| Element | First ionization energy (kJ/mol) |
|---|---|
| indium | 558 |
| technetium | 687 |
| rubidium | 403 |
| gadolinium | 593 |